DFT results

[DFT (r2SCAN)] AlInCu₂Rh₂Hf₂ (space group No. 115): 11 component of the elastic stiffness tensor in Voigt notation = 245 GPa, 12 component of the elastic stiffness tensor in Voigt notation = 105 GPa, 13 component of the elastic stiffness tensor in Voigt notation = 148 GPa, 33 component of the elastic stiffness tensor in Voigt notation = 201 GPa, 44 component of the elastic stiffness tensor in Voigt notation = 70.2 GPa, 66 component of the elastic stiffness tensor in Voigt notation = 31.8 GPa
[r2SCAN + SOC] SrTl₂F₈ (space group No. 12): spin splitting of the valence band = 0.00 meV, valence-band spin-splitting coefficient α = 0.00 eV Å, SOC-induced conduction-band spin splitting = 0.00 meV, linear spin-splitting coefficient of the conduction band = 0.00 eV Å
[r2SCAN+rVV10] CuZrF₆·4H₂O (space group No. 14), neutral vacant Cu site, Cu-rich limit: unrelaxed E_form = 5.64 eV, total moment difference (final − initial) = 1 Bohr magnetons
[r2SCAN+rVV10] C28H26N2O4Ti (space group C2): convex hull distance ΔE_hull = 226 meV atom⁻¹, cohesive energy of the solid = 5.14 eV per atom, density = 1.47 g/cc
[r2SCAN shifted to the HSE06 gap] Y₂BaK₇B₁₅O₃₀ (space group No. 155): energy at which direct absorption first reaches 1 per micrometre = 6.87 eV, theoretical energy difference ΔE (absorption onset minus band gap) = 0.69 eV, energy at which direct absorption first reaches 10 per micrometre = 7.82 eV, direct optical absorption coefficient α at λ = 589 nm = 0.00 per μm, ideal solar cell efficiency η (thickness L = 0.5 μm, direct absorption) = 0.0 %
[r2SCAN+U+rVV10] Cr₂CaCs₃Br₉ (space group No. 164): total magnetic moment per atom = 0.53 μB per atom
[r2SCAN+rVV10 shifted to the HSE06 gap] OsAg₂Cl₆ (space group No. 148): ordinary refractive index at 589 nm = 2.16, real part of the refractive index for E ∥ c at 589 nm = 2.20
[DFT (r2SCAN)] InIr₅Ca₂Si₂ (space group No. 127): theoretical band-gap energy (incl. SOC) = 0.00 eV
[r2SCAN+rVV10] amorphous In88W12 oxide (remark: a learned potential made the glass): harmonic vibrational heat capacity per unit mass at 100 K = 0.162 J g⁻¹ K⁻¹, harmonic vibrational heat capacity per unit mass at 150 K = 0.231 J g⁻¹ K⁻¹, harmonic vibrational heat capacity per unit mass at 200 K = 0.284 J g⁻¹ K⁻¹, harmonic vibrational heat capacity per unit mass at 250 K = 0.322 J g⁻¹ K⁻¹, harmonic vibrational heat capacity per unit mass at 300 K = 0.349 J g⁻¹ K⁻¹, harmonic vibrational heat capacity per unit mass at 400 K = 0.384 J g⁻¹ K⁻¹
[DFT (r2SCAN)] Ag₄Mg₃Sc (space group No. 123): NN Mg–Ag separation = 2.88 angstrom, NN Sc–Ag separation = 2.90 angstrom
[r2SCAN+rVV10] WP₂(010) on top of TiAl(101): ideal work of separation (W_sep) = 2.81 J/m², shortest interatomic distance across the interface = 2.31 angstrom, contact potential difference V_CPD = 0.66 eV
[r2SCAN+rVV10] Na2CaP2S6·8H2O (space group C2/c): mean atomic volume = 12.1 A^3/atom; vs experiment: volume 12.41 Å³/atom (223 K, diffraction)
[DD-RSH-CAM] Cd2TeSe (space group I-42d), Li on Cd's site: (0/1-) charge transition level above the VBM = 0.05 eV, (0/1-) charge transition level below the CBM = 1.83 eV
[r2SCAN+rVV10] TaBr₂Cl₂ (space group No. 71): energy separation between the two highest valence bands = 1.04 eV
[DFT (r2SCAN)] Pd₂Co₂Zr₂HfAs₄ (space group No. 6): number of electrons in occupied 5d states per Hf atom = 3.1, normalized first moment of the occupied Hf 5d projected density of states about EF = -3.10 eV, number of electrons in occupied 4d states per Zr atom = 3.1, normalized first moment of the occupied Zr 4d projected density of states about EF = -2.84 eV, number of electrons in occupied 3d states per Co atom = 7.9, normalized first moment of the occupied Co 3d projected density of states about EF = -2.03 eV
[DFT (r2SCAN)] HfZr2IrCu2Al3 (space group Amm2): theoretical bandgap = 0.00 eV